Simulation summary

orthorhombic SiNBr (Iba2) by r2SCAN meta-GGA -> atomic volume 19.5 Å³/atom
triclinic SnMo6S8 (P-1), spin polarization neglected by r2SCAN meta-GGA -> atomic volume 18.9 Å³/atom [experimental value: SnMo6S8 (R-3): volume 18.54 Å³/atom (diffraction)]